B2 W$_{0.5}$Mo$_{0.5}$ | PBEsol | atomic volume: 15.5 A^3/atom
LiCaPb (P$\bar{6}$m2, no. 187) | PBE | atomic volume: 26.2 A^3/atom [expt.: volume 25.73 Å³/atom (293 K, diffraction)]
Hf$_4$Si$_3$GeS$_4$ (I$\bar{4}$2m, no. 121) | LDA | atomic volume: 16.0 A^3/atom
Cu$_2$MnF$_6$ (P2$_1$/c, no. 14) | PBE+U | atomic volume: 12.7 A^3/atom
Ag$_2$CdCl$_4$ (Fd$\bar{3}$m, no. 227) | r2SCAN+rVV10 | atomic volume: 24.4 A^3/atom
CaMgSi$_2$P$_4$ (I$\bar{4}$, no. 82) | r2SCAN+rVV10 | atomic volume: 20.9 A^3/atom
tin dioxide (SnO$_2$) (P3$_1$21, no. 152) | PBE | atomic volume: 18.3 A^3/atom [expt.: SnO2 (P42/mnm): volume 11.91 Å³/atom (diffraction)]
ordered Cd$_{0.5}$Zn$_{0.5}$Se (R3m, no. 160) | PBEsol | atomic volume: 25.2 A^3/atom
Rh2InTe (P4/nmm) | PBE | atomic volume: 21.8 A^3/atom
Na$_4$NbS$_2$F$_3$ (R3m, no. 160) | HSE06+D3 | atomic volume: 13.8 A^3/atom
LuRhO$_3$ perovskite | HSE06 | atomic volume: 11.0 A^3/atom
SrPd$_2$P$_2$ (Fmmm, no. 69) | LDA | atomic volume: 16.8 A^3/atom [expt.: SrPd2P2 (I4/mmm): volume 17.48 Å³/atom (diffraction)]
MgInAlTe$_4$ (I$\bar{4}$, no. 82) | r2SCAN+rVV10 | atomic volume: 33.4 A^3/atom
HfTa$_2$C$_3$ (P$\bar{3}$m1, no. 164) | AM05 | atomic volume: 11.3 A^3/atom
BaSn(SO4)2 (P1), no spin | PBE | atomic volume: 15.8 A^3/atom
SrAlSiH (P-3m1) | HSE06+D3 | atomic volume: 18.3 A^3/atom